Computed values

Calculations on Tl2GeI2Cl2 (I4/mmm) with r²SCAN+rVV10 yield a cell volume per atom of 33.0 Å^3/atom.

With vdW-DF-cx, we obtain for WAg2S4 (I-42m) a cell volume per atom of 23.5 Å^3/atom.

With DFT (r2SCAN), we obtain for Al8CuPdFe6 (R3m) a cell volume per atom of 13.2 Å^3/atom.

With DFT (r2SCAN), we obtain for TiZrSi2 (P21/m) a cell volume per atom of 16.3 Å^3/atom.

Calculations on MoTi3Si2 (Fmm2) with DFT (r2SCAN) yield a cell volume per atom of 15.0 Å^3/atom.

Calculations on LiNaB2C2 (P-6m2) (4/4 superlattice) with DFT (r2SCAN) yield a cell volume per atom of 8.5 Å^3/atom.

As measured, unstrained Gd2Si2O7 (P-1) has a volume of 12.29 Å³/atom (diffraction). Calculations on Gd2Si2O7 (C2/m) (+1.5% isotropic strain within the (100) plane) with DFT (r2SCAN) yield a cell volume per atom of 13.7 Å^3/atom.

Calculations on Mn2VAs4 (C2/m) with DFT (r2SCAN) yield a cell volume per atom of 17.8 Å^3/atom.